With DFT (PBEsol), we obtain for Pb2CdTe3 in P-3m1 a density of 8.073 g/cm³, a mean distance to the nearest neighbour of 3.115 Å, a lattice constant a of 4.458 Å, a lattice constant c of 10.87 Å and a mean distance from the Cd site to its 6 nearest neighbours of 3.035 Å.
Calculations on A-type La₂O₃ with DFT-LDA yield a volume of 15.6 Å³ per atom. In the lab, La2O3 (Ia-3) shows a volume of 18.62 Å³/atom (diffraction).
Calculations on Ru₂Al₃ in I4/mmm with PET-OMat-S (machine-learned potential) yield a volume of 13.8 Å³ per atom.
With r2SCAN meta-GGA, we obtain for Ag in Fm3̄m ((001) biaxial strain, ε = +1.5%) a resistivity times mean free path, ρλ (in the basal plane) of 8.509 10⁻¹⁶ Ω m², a resistivity times mean free path, ρλ (along c) of 8.577 10⁻¹⁶ Ω m², an energy relative to the unstrained cell of 1.781 meV/atom and a mean in-plane stress, positive in tension of 1.113 GPa.